First-principles data

Ba2Co3O5 [Immm, no. 71]
functional: r²SCAN
mass per unit volume: 6.398 g/cm^3
average nearest-neighbor distance: 2.110 Å
cell length a: 3.842 Å
b lattice parameter: 4.047 Å
unit-cell edge length c: 17.74 Å
first-shell ⟨d⟩ at the Co site: 2.005 Å

2H-NbS2 [P6_3/mmc, no. 194], +2.4% (0001) biaxial strain
functional: GW (G0W0 from PBE)
calculated VBM–CBM gap: 0.0 eV
lab value: unstrained NbS2 (2H, P63/mmc): band gap = 0 eV (a metal, no gap)

YVO3 [Imma, no. 74]
functional: r²SCAN+U
Néel point: 153 K
mean-field critical temperature: 217 K
Curie-Weiss temperature θCW: 95 K
width of the magnon spectrum: 101 meV
maximum magnon velocity v_max: 10 km s⁻¹
lab value: YVO3 (Pnma): highest magnon energy = 35 meV (roughly, at 5 K, by inelastic neutron scattering, on a powder); YVO3 (distorted perovskite, Pnma): Néel temperature = 110 K (V sublattice, onset of weak ferromagnetism, magnetic measurement)

Na6PdF12 [P-1, no. 2]
functional: r²SCAN
average Bader volume per Na atom: 8.3 Å^3
average Bader volume per Pd atom: 10.5 Å^3
average Bader volume per F atom: 16.1 Å^3